1. monoclinic Ir2PdGe (Cm): r2SCAN atomic volume 14.9 Å³ per atom
2. monoclinic CaCu(SeO3)2 (calcium copper selenite) (C2/c): r2SCAN atomic volume 14.2 Å³ per atom
3. tetragonal V8Si9As7 (P4mm): r2SCAN atomic volume 14.2 Å³ per atom
4. sulvanite copper niobium sulfide: PBE0 atomic volume 21.5 Å³ per atom [measured: volume = 20.80 Å³/atom (294 K, diffraction)]
5. monoclinic C2H12MoN6O4 (P21/m): r2SCAN+rVV10 atomic volume 9.3 Å³ per atom
6. orthorhombic In2S3 (diindium trisulfide) (Fddd): PET-OMat-S (machine-learned potential) atomic volume 23.8 Å³ per atom [measured: In2S3 (R-3c): volume = 21.83 Å³/atom (diffraction)]
7. triclinic CuC10N2H8Br4 (P-1): r2SCAN+rVV10 atomic volume 13.5 Å³ per atom [measured: volume = 13.83 Å³/atom (85 K, diffraction)]
8. monoclinic Rh2GeP (P21/c): r2SCAN atomic volume 14.4 Å³ per atom